compound & symmetry & case & method & remark & result & measured \\
\hline
monoclinic Sc2Mn3Ir & C2/m, no. 12 & - & r2SCAN & - & Sc 3d PDOS per atom integrated over occupied states 1.9; centre of gravity of the occupied Sc 3d states with respect to the Fermi energy -1.81 eV; Mn 3d PDOS per atom integrated over occupied states 5.7; centre of gravity of the occupied Mn 3d states with respect to the Fermi energy -2.90 eV; Ir 5d PDOS per atom integrated over occupied states 8.1; centre of gravity of the occupied Ir 5d states with respect to the Fermi energy -3.10 eV & - \\
tetragonal HfPtPd2 & P4/mmm, no. 123 & - & SevenNet-0 (machine-learned potential) & - & frequency of the lowest Γ-point optical mode (negative values denote imaginary frequencies) 73.71 cm⁻¹ & - \\
β-InSe & - & +2% uniaxial strain along [1-100] & r²SCAN+D3(BJ)-ATM & - & energy relative to the unstrained structure 2.195 meV per atom; uniaxial normal stress (compression negative) 1.176 GPa & - \\
monoclinic HfO2 & - & zirconium on the hafnium site paired with a hydrogen interstitial defect & HSE06 & - & metastable (0/+) CTL above the VBM 5.15 eV; metastable (0/+) CTL below the CBM 0.54 eV; metastable (-/0) CTL above the VBM 2.89 eV; metastable (-/0) CTL below the CBM 2.80 eV & - \\
tetragonal CaFeIrGe2 & I-4m2, no. 119 & - & PBEsol+DMFT & - & largest persistent d-electron local moment in the paramagnet 1.359 μB; largest equal-time local magnetic moment of any d shell 2.105 μB; ratio of the quasiparticle effective mass to the band mass 2.357 & - \\
trigonal InAlMo2O8 & P-3m1, no. 164 & +1% biaxial strain in the (0001) plane & LDA & - & calculated Eg (direct) 3.249 eV & - \\
tetragonal AgInS2(110)/cubic ZnSe(110) & - & - & r²SCAN+rVV10 & - & interfacial work of separation 1.10 J/m2; shortest cross-interface distance d_min 2.29 Å; potential energy step across the interfacial dipole layer 0.13 eV & - \\
La2MgAl2 & Cmmm & - & r2SCAN & - & real part of the dielectric constant at a wavelength of 633 nm -2.4; dielectric loss factor ε″ at 633 nm wavelength 22 & - \\
monoclinic Rh(Se2O5)(SeO4) & Cc, no. 9 & - & r2SCAN & - & ⟨μ_spin(Rh)⟩ including induced moments 1 μB & - \\
tetragonal Al2GeSe & I-42d, no. 122 & -1.6% biaxial strain in the (001) plane & r2SCAN & - & average electron effective mass 0.33 m_0 & - \\
tetragonal Ag2BiGaSe4 & I-4, no. 82 & - & PBEsol & - & calculated Eg (direct) 1.451 eV & - \\
orthorhombic MoPt & Pmma, no. 51 & +1% uniaxial strain along [100], other dimensions held & revTPSS & - & density of states within about 0.2 eV of the Fermi energy 0.730 states/eV per atom; avg. Fermi velocity vF 3.741 10⁵ m/s & - \\
monoclinic Cu2ZnSiO4 & C2/m, no. 12 & - & PBEsol & - & K0 162 GPa & - \\
Aurivillius-phase Bi2W2O9 & Pbcn, no. 60 & at 300 K & r2SCAN & - & median phonon group velocity (heat-carrying modes, κ_max direction) 1.6 km/s; τ_median of heat carriers along the axis of largest κ 2.2 ps & - \\
monoclinic Ca4Mg2SbAsBi2 & Cm, no. 8 & - & PET-MAD-S 1.6 (machine-learned potential) & - & frequency of the lowest Γ-point optical mode (negative values denote imaginary frequencies) 48.97 cm⁻¹ & - \\
cubic LaY3O6 (110) & Ia-3, no. 206 & YO termination above O and Y2O2, from the bulk band edges & HSE06 & - & surface electron affinity 0.27 eV & - \\
orthorhombic LaIrB & Cmce, no. 64 & - & r2SCAN & - & 450 nm reflectance 44 %; 550 nm reflectance 42 %; 633 nm reflectance 44 %; 650 nm reflectance 44 % & - \\
orthorhombic SrSn(010)/rhombohedral InSe(0001) & - & - & r²SCAN+rVV10 & - & shortest film–substrate distance 3.21 Å; dipole potential step across the interface -1.85 eV & - \\
cubic perovskite KMgF3 & - & - & r²SCAN, harmonic & without LO-TO splitting & highest optical phonon frequency at Γ 474 cm⁻¹ & highest zone-centre phonon 457 cm⁻¹ (at room temperature, by far-infrared reflectivity, on a single crystal) \\
Fe11Co2Pt2Ni & Pmm2 & neutral Ni-on-Pt antisite (next to 2 Co, 10 Fe and 2 Ni), 32-atom cell & r2SCAN & - & max. displacement of host atoms 0.060 Å & - \\
CsH3Se2O8 & P21/c & - & r2SCAN & - & elastic stiffness constant C11 24.1 GPa; elastic stiffness constant C12 9.2 GPa; elastic stiffness constant C13 5.2 GPa; elastic stiffness constant C22 32.1 GPa; elastic stiffness constant C23 8.1 GPa; elastic stiffness constant C33 27.4 GPa & - \\
inverse perovskite Ca3TlN & - & - & r2SCAN & - & K0 53 GPa & - \\
tetragonal Zr6InAl & P4/mmm, no. 123 & - & r2SCAN & - & EFG tensor eigenvalue Vzz for In 1.14 ×10²¹ V/m²; quadrupole asymmetry parameter for indium 0.00; unsigned quadrupole coupling constant (QCC) of In 21.2 MHz; highest In NQR frequency 3.53 MHz; EFG tensor eigenvalue Vzz for Al -0.21 ×10²¹ V/m²; quadrupole asymmetry parameter for aluminum 0.00 & - \\
SrHfSi3O9 & P-6c2 & Nb on Hf's site & r²SCAN with HSE06 band edges & - & emission FWHM at 300 K for hole capture in charge state 0 0.77 eV & - \\